At the r2SCAN level, Sr4BiO(PO4)3 (P2_1/m, no. 11) shows a formation enthalpy of -2.91 eV/atom. Experimentally, NaBr (Fm-3m) has a formation enthalpy of -361 kJ/mol (compiled standard enthalpy). At the r2SCAN+rVV10 level, rock-salt sodium bromide shows a formation enthalpy of -1.80 eV/atom.